Calculations on CsTl7 (space group R-3m) with r2SCAN meta-GGA yield a cell volume per atom of 35 Å³/atom.
Calculations on hexagonal sodium zinc arsenate (NaZnAsO4) (space group P63) with HSE06+D3 yield a theoretical direct band gap of 5.14 eV and a theoretical density of 3.98 g/cm³.
Calculations on trigonal SnGe2 (space group P3m1) with DFT (PBEsol) yield a mean density of states in a window of roughly ±0.4 eV centred on EF of 0.091 states/eV per atom.
With GLLB-SC, we obtain for a two-dimensional crystal of LiBiBr4 (-0.5% in-plane biaxial strain) (remark: doubtful) a hole effective mass (harmonic mean over directions) of 1.075 m0.
Calculations on trigonal sodium lutetium tungstate (NaLuW2O8) (space group P-3m1) with r2SCAN meta-GGA yield a formation energy from the elements of -2.7 eV/atom.
With DFT (PBE), we obtain for orthorhombic indium oxyfluoride (InOF) (space group Fddd) a cell volume per atom of 13 Å³/atom. As measured, it has a volume of 12.48 Å³/atom (diffraction).
Calculations on trigonal Sn3Sb2 (space group P-3m1) with DFT (PBEsol) yield a lowest zone-center optical phonon frequency (negative if imaginary) of 39.01 cm^-1.
With PET-OMat-S (machine-learned potential), we obtain for rocksalt lanthanum monosulfide (space group Fm-3m) ((001) plane strained biaxially by -2.4%, remaining dimensions unchanged) a lowest zone-center optical phonon frequency (negative if imaginary) of 251.2 cm^-1.
Calculations on β-PrIr2Si2 with r2SCAN meta-GGA (remark: 4f moments left out) yield a magnetic moment of 0.0 μB per atom.
With r2SCAN meta-GGA, we obtain for tetragonal CaPd2Al2 (space group I4/mmm) a cell volume per atom of 19 Å³/atom.
With linear response in PBEsol, we obtain for cubic La7Lu (space group Fm-3m) a λe-ph of 1.32.
Calculations on cubic SrCa3O4 (space group Pm-3m) with DFT (PBEsol) yield a formation energy from the elements of -3.0 eV/atom.
With MACE-MPA-0 (machine-learned potential), we obtain for gamma-titanium aluminide (P = 10 GPa) a lowest zone-center optical phonon frequency (negative if imaginary) of 260.9 cm^-1.
Calculations on NaCl-type strontium oxide with GLLB-SC (remark: doubtful) yield a hole effective mass (harmonic mean over directions) of 1.148 m0.
With DFT (PBE), we obtain for rocksalt scandium antimonide (space group Fm-3m) a theoretical density of 5.43 g/cm³, a formation energy with respect to competing phases of -168 meV atom⁻¹, a cohesive energy (E_coh) of 4.35 eV/atom and an electronic DOS g(EF) of 0.18 per eV per atom. When it is measured, the cohesive energy is 774 kJ/mol (heats of formation).
Calculations on monoclinic Li5TiP3 (space group C2/m) with r²SCAN+rVV10 yield a theoretical Kane energy parameter of the lowest vertical band-to-band transition of 0.00 eV.